Computed values

## beta1-ZnNi [P4/mmm, no. 123]
PBEsol, at 300 K with vibrations results
finite-temperature volume V at 300 K (DFT-PBEsol, vibrations included): 11.62 Å³/atom
experimental value: volume = 12.19 Å³/atom (diffraction)